Computed values

At the r2SCAN meta-GGA level, the (001) facet of paolovite (Pd2Sn) (Pd termination above Sn) shows an isotropic part of the surface stress tensor (positive for tension) of 3.0 N/m.
At the r2SCAN meta-GGA level, DyNiGa (Pnma) shows an average QTAIM atomic volume of Dy of 16.6 Å³, an average QTAIM atomic volume of Ni of 17.8 Å³ and an average QTAIM atomic volume of Ga of 18.4 Å³.
According to r2SCAN meta-GGA, Y2Mg5 (Ibam) has an absorptive part of the interband relative permittivity at 3 eV of 8.0 and an absorptive part of the interband relative permittivity at 5 eV of 3.4.
At the PET-MAD-S 1.6 (machine-learned potential) level, PdTi2Ge2 (P4/mbm) shows a formation energy from the elements of -0.63 eV per atom.
At the r2SCAN meta-GGA level, FeRh3Ga2 (P-3m1) shows an ε′(633 nm) of 14 and an imaginary permittivity ε″ at 633 nm of 20.
At the r2SCAN meta-GGA level, RhPt3Cu (P21/m) shows a Curie temperature of 181 K, a T_ord (mean field) of 299 K, a Weiss constant θ of 265 K and an energy width of the spin-wave spectrum of 389 meV.
According to r2SCAN meta-GGA, the (112) facet of ordered MgSe0.5S0.5 (P-4m2) has a surface ionization energy of 6.45 eV.
According to DFT-LDA, Mo2CrPtN (P4/mmm) has a near-Fermi-level density of states (DOS, window half-width ≈ 0.2 eV) of 0.979 states/eV per atom, a max. atomic spin moment m_s of 0.000 μB and a spin polarization P close to the Fermi level of -0.91 %.
According to r2SCAN meta-GGA, VWIr2 (Cmmm) has a V 3d orbital occupancy per atom of 3.8, a V 3d-band center vs. E_F (occupied states) of -1.96 eV, a W 5d orbital occupancy per atom of 4.9, a W 5d-band center vs. E_F (occupied states) of -3.24 eV, an Ir 5d orbital occupancy per atom of 7.9 and an Ir 5d-band center vs. E_F (occupied states) of -3.56 eV.
According to r2SCAN+rVV10, BaAgS2 (P4/mmm) has an Ag-4d N(E_F) per eV per Ag atom of 0.12, a Ba-5d N(E_F) per eV per Ba atom of 0.021 and a S-3p N(E_F) per eV per S atom of 0.41.
According to r2SCAN meta-GGA, Mo5SiB2 (I4/mcm) has a volume of 12.6 Å³/atom. In experiments on Mo5SiB2 (I4/mcm), the volume is 12.47 Å³/atom (diffraction).
At the r2SCAN+rVV10 level, S4I2O15 (P1) shows a computed minimum direct band gap of 2.84 eV and a computed SOC-corrected band gap of 2.70 eV.
According to r2SCAN+rVV10, P63/mmc Ti2GaC(0001) deposited on P63/mmc MoSe2(0001) has a minimum distance across the interface d_min of 2.51 Å and a dipole potential step across the interface of 0.126 eV.
At the r2SCAN meta-GGA level, SrRuSn2 (P21/m) shows a zz component of the Sr electric-field-gradient tensor in its principal axis system of -2.27 ×10²¹ V/m², a η_Q(Sr) of 0.96, a magnitude of e²qQ/h at the Sr site of 16.8 MHz, a highest NQR transition frequency for Sr of 2.57 MHz, a zz component of the Ru electric-field-gradient tensor in its principal axis system of -2.95 ×10²¹ V/m² and a η_Q(Ru) of 0.57.
According to r2SCAN meta-GGA, tetragonal palladium(II) fluoride has a computed energy gap of 1.45 eV.
At the PET-OMAD-S (machine-learned potential) level, ordered Mg0.5Zn0.5O (P3m1) (under uniaxial strain of -3% in the [11-20] direction) shows an E(ε) − E(0) of 4.125 meV per atom and an axial stress under uniaxial loading (tensile positive) of -3.790 GPa.